When Al4IrNiRu4 in No. 99 is calculated with r2SCAN meta-GGA, the lattice parameter a is 2.934 angstrom, the lattice parameter c is 15.20 angstrom, the density is 9.690 g/cm^3, the average nearest-neighbour interatomic distance is 2.547 angstrom and the shortest interatomic distance is 2.466 angstrom.
We ran r2SCAN+rVV10 on an AlF<sub>3</sub>(01-12)/CaO(100) junction and found that its work of separation per unit area is 0.368 J m⁻², its minimum atom–atom distance between film and substrate is 2.40 angstrom and its interfacial dipole is 0.0230 eV.
We ran r2SCAN meta-GGA on NbFe in #221 and found that its absorption cross section per unit volume of a small sphere in water from 400 to 700 nm is 11 μm²/μm³ and its absorption cross section per unit volume of a small sphere in water from 700 to 1350 nm is 4.1 μm²/μm³.
When MgSc2TaS6 in Pm is calculated with r2SCAN+rVV10, the net magnetization is 0.00 μ_B/atom.
We ran r2SCAN+SOC on CuRhS2 in R-3m (remark: The undoped crystal's own electrons and holes change the coefficient by 10 μV/K or more up to 10¹⁸ per cm³ at 600 K and up to 10¹⁹ at 900 K, and the second set's often at heavier doping and lower temperature too. Those values, of which some even have their sign reversed, hang on the gap, and on giving electrons and holes the same relaxation time. r2SCAN usually makes a gap too narrow. HSE06 gives these bands a gap of 1.65 eV) and found that its ratio of a-axis electrical conductivity to relaxation time at 600 K without doping is 0.0049 ×10¹⁸ per Ω m s, its ratio of a-axis electrical conductivity to relaxation time at 900 K without doping is 0.14 ×10¹⁸ per Ω m s, its undoped electrical conductivity over relaxation time along the c axis at 600 K is 0.0068 ×10¹⁸ per Ω m s and its undoped electrical conductivity over relaxation time along the c axis at 900 K is 0.20 ×10¹⁸ per Ω m s.
We ran r2SCAN+rVV10 on Fm-3m MgO(100) on 4H SiC(10-10) and found that its work of separation per unit area is 1.04 J m⁻², its minimum atom–atom distance between film and substrate is 1.71 angstrom and its interfacial dipole is -1.90 eV.
We ran r2SCAN meta-GGA on FeZrF<sub>6</sub> in #148 and found that its E<sub>f</sub> is -3.39 eV/atom.
When hole transport in MgGa<sub>2</sub>SnO<sub>6</sub> in #146 is calculated with HSE06+SOC, the Seebeck coefficient α for a doping density of 1e+18/cm³ at 300 K is 730 μV K⁻¹, the Seebeck coefficient α for a doping density of 1e+19/cm³ at 300 K is 532 μV K⁻¹, the Seebeck coefficient α for a doping density of 1e+20/cm³ at 300 K is 336 μV K⁻¹ and the Seebeck coefficient α for a doping density of 1e+21/cm³ at 300 K is 154 μV K⁻¹.
When BaSn(BO<sub>3</sub>)<sub>2</sub> in #148 is calculated with r2SCAN meta-GGA, the rms atomic displacement of barium per Cartesian direction at 0 K is 0.039 angstrom, the rms atomic displacement of tin per Cartesian direction at 0 K is 0.032 angstrom, the rms atomic displacement of boron per Cartesian direction at 0 K is 0.053 angstrom and the rms atomic displacement of oxygen per Cartesian direction at 0 K is 0.060 angstrom.
We ran r2SCAN meta-GGA on PZT 80/20 in #8 (remark: without LO-TO splitting) and found that its highest phonon wavenumber at q = 0 (without LO–TO splitting) is 736 cm-1.
We ran r2SCAN+rVV10 on In<sub>2</sub>Sn<sub>2</sub>S<sub>3</sub> in #15 and found that its N(E<sub>F</sub>) is 0.029 per eV per atom.
We ran r2SCAN+rVV10 on Rb2NaAmBr6 in Fm-3m and found that its americium site moment is 5.82 Bohr magnetons.
When a Ni<sub>3</sub>Sn<sub>4</sub>(100)/CaS(100) junction, coincidence cell 2 is calculated with r2SCAN+rVV10, the minimum atom–atom distance between film and substrate is 2.18 angstrom and the interfacial dipole is 1.09 eV.
When BiRuSe in #14 is calculated with r2SCAN shifted to the HSE06 gap, the calculated blueshift of the absorption onset from the bandgap is 0.09 eV, the energy at which direct absorption first reaches 10 per micrometre is 1.30 eV, the direct absorption coefficient at 589 nm is 40 per μm and the maximum theoretical PV efficiency for a 0.5-micrometer-thick absorber (direct absorption only) is 27.9 %.
When MgZnTi<sub>2</sub>O<sub>6</sub> in #146 is calculated with r2SCAN meta-GGA, the self-trapped electron level depth is 1.44 eV, the stabilization energy due to electron self-trapping is 0.58 eV and the E<sub>ST</sub> (electron localised on a metal or metalloid) is 0.58 eV.
When Tl3UPu3Te8 in R-3m is calculated with HSE06 hybrid DFT, the calculated E<sub>g</sub> is 1.17 eV.
When OsTcTe<sub>4</sub> in #14 (u: 4.2, j: 0.1, double counting: fixed, kelvin: 600) is calculated with PBEsol+DMFT at 600 K with U = 4.2 eV, J = 0.1 eV and a fixed double counting, the proportion of states on the magnetic ions at the poorer edge of the DMFT band gap, defined as 0 if the gap is absent or set by a broad band is 0.00 %.
We ran r2SCAN+rVV10 on Cs<sub>2</sub>IrBr<sub>2</sub>F<sub>4</sub> in #139 and found that its calculated E<sub>g</sub> (direct) is 0.53 eV.
We ran r2SCAN shifted to the HSE06 gap on SmHoY2N4 in P2/m (remark: 4f levels left out) and found that its calculated blueshift of the absorption onset from the bandgap is 0.27 eV, its energy at which direct absorption first reaches 10 per micrometre is 1.38 eV, its direct absorption coefficient at 589 nm is 20 per μm and its maximum theoretical PV efficiency for a 0.5-micrometer-thick absorber (direct absorption only) is 24.6 %.
We ran DFT (PBEsol) on δ′-dititanium nitride in #141 (ε<sub>biax</sub> = +1% in the (001) plane) and found that its lowest zone-centre optic mode frequency (negative when imaginary) is 220.3 cm-1.
When Rb<sub>2</sub>Ag<sub>2</sub>TiSe<sub>4</sub> in #21 is calculated with r2SCAN+rVV10, the electron effective mass m* is 0.86 m_e.
We ran r2SCAN+D3(BJ) on a sheet of TaPtSe3Te in Cm (2 layers) and found that its N(E) within ~0.2 eV of E<sub>F</sub> is 0.562 states/eV per atom.
When CaCo2Ga9 in P6/mmm is calculated with r2SCAN meta-GGA, the avg. Bader charge (Ca) is 1.43 e, the avg. Bader charge (Co) is -0.66 e and the avg. Bader charge (Ga) is -0.01 e.
When Mg on La's site in LaPdSbO6 in P312 is calculated with r2SCAN with HSE06 band edges (remark: further charges may be stable), the unpaired-electron count n<sub>unp</sub> at a net charge of 0 is 1 and the unpaired-electron count n<sub>unp</sub> at a net charge of -1 is 0.00.
We ran rev-vdW-DF2 on PdInSn in #216 (remark: without LO-TO splitting) and found that its highest phonon wavenumber at q = 0 (without LO–TO splitting) is 142 cm-1.
When Mn<sub>3</sub>Sn in #223 is calculated with DFT-LDA (remark: not the ground state; doubtful: it includes the strain energy of another functional's geometry), the E<sub>f</sub> is 0.52 eV/atom.
When Hf2TiPd4P4 in Pm is calculated with r2SCAN meta-GGA, the avg. Bader charge (Hf) is 1.80 e, the avg. Bader charge (Ti) is 1.52 e, the avg. Bader charge (Pd) is -0.38 e and the avg. Bader charge (P) is -0.90 e.
When Ba<sub>2</sub>Cd<sub>6</sub>BiSb in #38 is calculated with BLYP, the N(E) within ~0.2 eV of E<sub>F</sub> is 0.213 states/eV per atom.
When Ba2MoO6Ti in No. 139 is calculated with r2SCAN+U, the bulk modulus is 176 GPa.
When fluorite-type PtSn<sub>2</sub> in #225 is calculated with r2SCAN meta-GGA, the volume per atom is 22.7 Å3/atom. In experiments on it, the volume is 22.25 Å³/atom (diffraction).
We ran PET-OMat-S (machine-learned potential) on NiAs-type SnCu in P63/mmc and found that its lowest zone-centre optic mode frequency (negative when imaginary) is 100.4 cm-1.
When BaLaMg<sub>2</sub> in #25 is calculated with r2SCAN meta-GGA, the ħω_p (intraband, unscreened) is 2.75 eV, the minimum unscreened plasma energy over polarizations is 2.59 eV, the energy of the lowest-lying plasmon is 9.48 eV, the negative of the ratio of the real to the imaginary part of the permittivity at 633 nm is 0.42, the solar-weighted absorptance of an optically thick sample is 41 % and the visible transmittance T<sub>vis</sub> at a film thickness of 10 nm is 36 %.